Simulation summary

crystal; symmetry; system; experimental value; functional; calculated band gap [eV]
rhombohedral BiCsSe2; R-3m; -; -; HSE; 1.58
monoclinic BrCl4InK4; Cm; +1.2% biaxial strain in the (001) plane; -; SOGGA; 3.17
TaNi4Al5; P4/mmm; (101) surface, 11.2 Å film; -; r²SCAN+rVV10; 0.00
BaScAgS2Se; Cmcm; at 2 GPa; -; optB88-vdW; 1.08
orthorhombic LiPu2S4Tl; Cmcm; -; -; HSE; 1.95
orthorhombic Ag5AlLa6; Cmmm; -; -; HSE; 0.00
rhombohedral B6MgV2; R-3m; -; -; r²SCAN; 0.00
tetragonal Ge2NiPt2V; P-4m2; -; -; LDA; 0.00
tetragonal ordered Hf0.8Ti0.2N; I4/m; -; -; HSE; 0.00
In3Al4P4As3; R3m; -; -; GGA-PBEsol; 0.62
α-Rb2Te; Pnma; -; Rb2Te (phase not stated): band gap 3.3 eV; SCAN+rVV10; 2.21
monoclinic S6SbSc2Tl3; C2/m; -; -; HSE; 1.17
monoclinic O2Pt3S2Te2; Cm; -; -; GGA-PBEsol; 0.00
vacancy-ordered double perovskite Br6Rb2Se; -; at 4 GPa; -; mTASK; 2.26
monoclinic ClHgO4Tc; C2/m; -; -; HSE; 3.70
hexagonal Cl2HLu; P6_3/mmc; -; -; r²SCAN+rVV10; 4.60
LiAcNpO5; C2/c; -; -; r²SCAN; 1.98
orthorhombic Ag2GeS3; Cmc2_1; -; band gap 1.98 eV (optical absorption edge); vdW-DF-cx; 0.41
stannite Cu2GeHgS4; -; +0.5% biaxial strain in the (110) plane; unstrained Cu2GeHgS4 (high-temperature orthorhombic, Pmn21): band gap 1.6 eV; PBE0; 1.76
monoclinic B3Cd4O10Y; Cm; -; -; optB86b-vdW; 2.09
monoclinic ordered Sn0.5Ge1.5C; Cm; at 8 GPa; -; HSE; 0.00
rhombohedral GeMn2O6Zn; R3; -; -; HSE; 1.88
cubic BiIrTi6; Pm-3; +1.5% biaxial strain in the (001) plane, other dimensions held; -; r²SCAN-L; 0.00
monoclinic BiN3Th3; C2/m; -; -; HSE; 0.97